Calculated properties

crystal; symmetry; method; result; measured
rhombohedral CsCo₂PdBr₈; R3̄; r²SCAN+U+rVV10 shifted to the HSE06 gap; "static refractive index n(0) 2.34; ε_inf 5.49; refractive index n (λ = 589 nm) 2.44; long-wavelength Δn 0.147; birefringence (λ = 589 nm) 0.401; direct absorption edge (α = 1 μm⁻¹) 1.18 eV"; -
trigonal CaGeIrO₆; P3̄1c; r²SCAN shifted to the HSE06 gap; "static refractive index n(0) 2.43; ε_inf 5.91; refractive index n (λ = 589 nm) 3.28; long-wavelength Δn 0.406; birefringence (λ = 589 nm) 1.735; direct absorption edge (α = 1 μm⁻¹) 1.90 eV"; -
orthorhombic C₁₀H₈N₂S₂; C222₁; r²SCAN+rVV10 shifted to the HSE06 gap; "static refractive index n(0) 1.90; ε_inf 3.59; refractive index n (λ = 589 nm) 1.95; long-wavelength Δn 0.147; birefringence (λ = 589 nm) 0.154; Abbe no. 21"; -
tetragonal Sr₃Fe₂O₅Br₂; I4/mmm; r²SCAN+U+rVV10 shifted to the HSE06 gap; "static refractive index n(0) 2.02; ε_inf 4.07; refractive index n (λ = 589 nm) 2.08; long-wavelength Δn 0.023; birefringence (λ = 589 nm) 0.033; Abbe no. 21"; -
monoclinic TlCoCrF₆; Cm; r²SCAN+U shifted to the HSE06 gap; "static refractive index n(0) 1.63; ε_inf 2.64; refractive index n (λ = 589 nm) 1.65; long-wavelength Δn 0.008; birefringence (λ = 589 nm) 0.008; Abbe no. 39"; -
tetragonal BaIn₂Se₄; I422; r²SCAN+rVV10 shifted to the HSE06 gap; "static refractive index n(0) 2.45; ε_inf 5.98; refractive index n (λ = 589 nm) 2.63; long-wavelength Δn 0.185; birefringence (λ = 589 nm) 0.235; Abbe no. 9.3"; -
LiPr(SO4)2; P21/c; r²SCAN shifted to the HSE06 gap; "static refractive index n(0) 1.63; ε_inf 2.66; refractive index n (λ = 589 nm) 1.65; long-wavelength Δn 0.019; birefringence (λ = 589 nm) 0.021; Abbe no. 70"; -
triclinic Mn(PO₄)F; P1̄; r²SCAN+U shifted to the HSE06 gap; "static refractive index n(0) 2.12; ε_inf 4.50; refractive index n (λ = 589 nm) 2.49; long-wavelength Δn 0.280; birefringence (λ = 589 nm) 0.529; direct absorption edge (α = 1 μm⁻¹) 2.08 eV"; -
monoclinic Li₃YPu₂Te₆; C2/m; r²SCAN+rVV10 shifted to the HSE06 gap; "static refractive index n(0) 2.72; ε_inf 7.38; refractive index n (λ = 589 nm) 3.07; long-wavelength Δn 0.176; birefringence (λ = 589 nm) 0.245; direct absorption edge (α = 1 μm⁻¹) 1.88 eV"; -
orthorhombic Cs₂Li₄SbAs; Pmm2; r²SCAN+rVV10 shifted to the HSE06 gap; "static refractive index n(0) 2.44; ε_inf 5.96; refractive index n (λ = 589 nm) 2.97; long-wavelength Δn 0.074; birefringence (λ = 589 nm) 0.345; direct absorption edge (α = 1 μm⁻¹) 2.00 eV"; -
orthorhombic CrCmO₃; Pnma; r²SCAN+U shifted to the HSE06 gap; "static refractive index n(0) 2.22; ε_inf 4.94; refractive index n (λ = 589 nm) 2.27; long-wavelength Δn 0.020; birefringence (λ = 589 nm) 0.022; Abbe no. 33"; -
hexagonal LiI; P6₃/mmc; r²SCAN+rVV10 shifted to the HSE06 gap; "static refractive index n(0) 2.03; ε_inf 4.13; refractive index n (λ = 589 nm) 2.09; long-wavelength Δn 0.003; birefringence (λ = 589 nm) 0.003; Abbe no. 24"; LiI (Fm-3m): refractive index = 1.96 (298 K, Eu-activated), electronic permittivity = 3.8 (tabulated)
β-Tl₄CrI₆; -; r²SCAN+U+rVV10 shifted to the HSE06 gap; "static refractive index n(0) 2.34; ε_inf 5.47; refractive index n (λ = 589 nm) 2.46; long-wavelength Δn 0.042; birefringence (λ = 589 nm) 0.054; direct absorption edge (α = 1 μm⁻¹) 3.28 eV"; -
orthorhombic ordered KI₀.₂₅Cl₀.₇₅; Cmmm; r²SCAN+rVV10 shifted to the HSE06 gap; "static refractive index n(0) 1.60; ε_inf 2.57; refractive index n (λ = 589 nm) 1.63; long-wavelength Δn 0.003; birefringence (λ = 589 nm) 0.003; Abbe no. 39"; -
cubic Rb₂CuScBr₆; Fm3̄m; r²SCAN+rVV10 shifted to the HSE06 gap; "static refractive index n(0) 1.93; ε_inf 3.71; refractive index n (λ = 589 nm) 1.99; Abbe no. 18; direct absorption edge (α = 1 μm⁻¹) 3.58 eV; calculated absorption onset relative to the band gap 0.08 eV"; -
orthorhombic Ba₂TaO₅; Pnma; r²SCAN shifted to the HSE06 gap; "static refractive index n(0) 2.13; ε_inf 4.55; refractive index n (λ = 589 nm) 2.42; long-wavelength Δn 0.301; birefringence (λ = 589 nm) 0.605; direct absorption edge (α = 1 μm⁻¹) 2.34 eV"; -
orthorhombic BaSr₂MoN₄; Pmn2₁; r²SCAN shifted to the HSE06 gap; "static refractive index n(0) 2.30; ε_inf 5.27; refractive index n (λ = 589 nm) 2.43; long-wavelength Δn 0.037; birefringence (λ = 589 nm) 0.047; Abbe no. 13"; -
monoclinic C₆H₄N₂Se; P2₁/c; r²SCAN+rVV10 shifted to the HSE06 gap; "static refractive index n(0) 1.87; ε_inf 3.50; refractive index n (λ = 589 nm) 1.93; long-wavelength Δn 0.399; birefringence (λ = 589 nm) 0.442; Abbe no. 23"; -
orthorhombic TlThBr₅; Immm; r²SCAN+rVV10 shifted to the HSE06 gap; "static refractive index n(0) 1.81; ε_inf 3.27; refractive index n (λ = 589 nm) 1.86; long-wavelength Δn 0.056; birefringence (λ = 589 nm) 0.064; Abbe no. 21"; -
rhombohedral AgBr₃; R3̄m; r²SCAN+rVV10 shifted to the HSE06 gap; "static refractive index n(0) 2.55; ε_inf 6.49; refractive index n (λ = 589 nm) 3.14; long-wavelength Δn 1.537; birefringence (λ = 589 nm) 2.584; direct absorption edge (α = 1 μm⁻¹) 1.72 eV"; -
monoclinic AgNiF₆; P2₁/c; r²SCAN+U shifted to the HSE06 gap; "static refractive index n(0) 2.45; ε_inf 5.98; refractive index n (λ = 589 nm) 3.71; long-wavelength Δn 0.122; birefringence (λ = 589 nm) 0.416; direct absorption edge (α = 1 μm⁻¹) 2.11 eV"; -
KAt; Fm-3m; r²SCAN+rVV10 shifted to the HSE06 gap; "static refractive index n(0) 1.82; ε_inf 3.30; refractive index n (λ = 589 nm) 1.87; Abbe no. 20; direct absorption edge (α = 1 μm⁻¹) 3.95 eV; calculated absorption onset relative to the band gap 0.01 eV"; -
cubic YUF₆; Fm3̄m; r²SCAN+U shifted to the HSE06 gap; "static refractive index n(0) 1.42; ε_inf 2.03; refractive index n (λ = 589 nm) 1.45; direct absorption edge (α = 1 μm⁻¹) 3.52 eV; calculated absorption onset relative to the band gap 1.32 eV; direct absorption edge (α = 10 μm⁻¹) 3.56 eV"; -
trigonal TlAgReCl₆; P3̄1c; r²SCAN+rVV10 shifted to the HSE06 gap; "static refractive index n(0) 2.00; ε_inf 4.01; refractive index n (λ = 589 nm) 2.12; long-wavelength Δn 0.044; birefringence (λ = 589 nm) 0.074; direct absorption edge (α = 1 μm⁻¹) 2.72 eV"; -
K3MgV2F9; P-3m1; r²SCAN+U shifted to the HSE06 gap; "static refractive index n(0) 1.48; ε_inf 2.18; refractive index n (λ = 589 nm) 1.48; long-wavelength Δn 0.000; birefringence (λ = 589 nm) 0.000; Abbe no. 82"; -
tetragonal SrCdBiF; P4/nmm; r²SCAN+rVV10 shifted to the HSE06 gap; "static refractive index n(0) 3.25; ε_inf 10.6; refractive index n (λ = 589 nm) 4.24; long-wavelength Δn 0.288; birefringence (λ = 589 nm) 0.933; direct absorption edge (α = 1 μm⁻¹) 1.08 eV"; -
Cu2V2O7; Fdd2; r²SCAN shifted to the HSE06 gap; "static refractive index n(0) 2.15; ε_inf 4.62; refractive index n (λ = 589 nm) 2.24; long-wavelength Δn 0.126; birefringence (λ = 589 nm) 0.142; Abbe no. 15"; Cu2V2O7 (β, C2/c): refractive index = 2.055 (at 589 nm)
orthorhombic CaCoB₁₄; Imma; r²SCAN shifted to the HSE06 gap; "static refractive index n(0) 3.34; ε_inf 11.1; refractive index n (λ = 589 nm) 4.53; long-wavelength Δn 0.143; birefringence (λ = 589 nm) 0.919; direct absorption edge (α = 1 μm⁻¹) 1.70 eV"; -
LiAlP2S6; C2/c; r²SCAN+rVV10 shifted to the HSE06 gap; "static refractive index n(0) 2.31; ε_inf 5.34; refractive index n (λ = 589 nm) 2.40; long-wavelength Δn 0.194; birefringence (λ = 589 nm) 0.221; Abbe no. 19"; -
Sr3TcH7; P63/mmc; r²SCAN shifted to the HSE06 gap; "static refractive index n(0) 2.03; ε_inf 4.14; refractive index n (λ = 589 nm) 2.17; long-wavelength Δn 0.010; birefringence (λ = 589 nm) 0.033; direct absorption edge (α = 1 μm⁻¹) 2.38 eV"; -
trigonal CaZrIrO₆; P3̄1c; r²SCAN shifted to the HSE06 gap; "static refractive index n(0) 2.38; ε_inf 5.68; refractive index n (λ = 589 nm) 2.95; long-wavelength Δn 0.257; birefringence (λ = 589 nm) 0.522; direct absorption edge (α = 1 μm⁻¹) 2.11 eV"; -
monoclinic Rb₂Ba₃US₆; C2/m; r²SCAN+rVV10 shifted to the HSE06 gap; "static refractive index n(0) 2.02; ε_inf 4.08; refractive index n (λ = 589 nm) 2.08; long-wavelength Δn 0.044; birefringence (λ = 589 nm) 0.058; Abbe no. 21"; -